ZrFe6Sn6 in P6/mmm by r²SCAN -> largest atomic magnetic moment 2.71 μ_B, magnetization 0.00 T, absolute spin polarisation at the Fermi level 0.0 %, E(lowest non-FM order) − E(FM) -8 meV per magnetic atom
ordered Ga0.25Al0.75Sb in #115 by PBEsol (remark: without LO-TO splitting) -> highest phonon wavenumber at q = 0 (without LO–TO splitting) 335 cm^-1
NaSbF6 in #225 by PBEsol -> atomic volume 18.4 A^3/atom; vs measured: volume = 17.13 Å³/atom (diffraction)
ordered CdS0.5Se0.5 in #156 by PBEsol -> atomic volume 26.5 A^3/atom
TiSi2C3 in I-4m2, -0.5% biaxial strain in the (001) plane by PET-OMAD-S (machine-learned potential) -> Tr(κL)/3 at 300 K 114.6 W/m·K, lattice thermal conductivity perpendicular to the c axis at 300 K 140.8 W/m·K, isotopically pure lattice thermal conductivity κ_pure at 300 K, averaged over x, y and z 127.5 W/m·K
cubic CdTe, +3.6% biaxial strain parallel to (001) by PW91 -> CBM effective mass 0.05 m₀; vs measured: unstrained CdTe (zincblende, F-43m): electron mass = 0.1 m_e (300 K)
Ba2Ge in #62 by r²SCAN -> ρ 4.92 g/cm^3, decomposition energy ΔEd (compound minus competing phases) -67 meV atom⁻¹, cohesive energy 3.29 eV/atom
AlB2-type YB2 by rev-vdW-DF2 -> E_form -0.64 eV/atom
NbSeCl in #11 by r2SCAN+rVV10 -> ρ 5.13 g/cm^3, cohesive energy 4.87 eV/atom, N(EF) 0.494 per eV per atom
Ta2SrS4 in #25 by r²SCAN -> E_form -1.56 eV/atom
Be3Mn in Pm-3m, (111) surface, 7.4 Å film by MACE-MPA-0 (machine-learned potential) -> surface formation energy 2.22 J/m²
MnTiO4 in Pmn21 by r²SCAN -> B0 240 GPa
WTi (010) surface in #65, d_slab = 13.7 Å by PBE -> E_vac − EF 4.56 eV
IrNb in #123 by MACE-MPA-0 (machine-learned potential) -> modulus of rigidity (Hill average) 104.0 GPa, isotropic Young's modulus in the Voigt–Reuss–Hill (VRH) scheme 273.9 GPa, stiffness matrix element C11 432.9 GPa, stiffness matrix element C12 142.9 GPa, stiffness matrix element C13 166.9 GPa, stiffness matrix element C33 423.8 GPa; vs measured: Young's modulus = 268 GPa (L1_0)
CsClF2 in #123 by r²SCAN -> E_form -1.81 eV/atom
Sn2NaBr5 in #11 by r2SCAN+rVV10 -> magnetization M 0.00 μ_B/atom
rhombohedral CsGeCl3 by r2SCAN+rVV10 -> ρ 3.37 g/cm^3, decomposition energy ΔEd (compound minus competing phases) -16 meV atom⁻¹, cohesive energy 3.35 eV/atom; vs measured: CsGeCl3 (hexagonal): density = 3.15 g/cm³ (298 K)
Fe2Co2Sr4O11 in #25 by r²SCAN -> largest atomic magnetic moment 3.56 μ_B, magnetization 0.00 T
AgTh2Sb3 in #115 by PBEsol -> ρ 9.41 g/cm^3, N(EF) 0.52 per eV per atom
AlCuNa2As2 in #72 by r²SCAN -> magnetization M 0.00 μ_B/atom
GaIn5P5Sb in #156 by vdW-DF -> calculated E_gap (HOMO-LUMO) 0.000 eV
Al3P2Sb in I-4m2, +0.8% biaxial strain in the (001) plane by PBEsol (remark: doubtful) -> reciprocal of the direction-averaged inverse hole effective mass 0.271 m₀
hcp Ag, +1% uniaxial deformation along [1-100] by PBE+rVV10L -> electronic DOS in a window of about ±0.2 eV centered on the Fermi energy 0.288 states/eV per atom, average electron speed at the Fermi level 12.94 10⁵ m/s, direction-averaged Drude plasma frequency 9.076 eV, direction-averaged ρλ 8.252 10⁻¹⁶ Ω m²; vs measured: unstrained Ag (Fm-3m): plasma energy = 9.2 eV (Drude fit with constant interband permittivity)
ordered Mg0.25Cd0.25Zn0.5O in #6 by HSE06@PBE -> calculated band gap 2.40 eV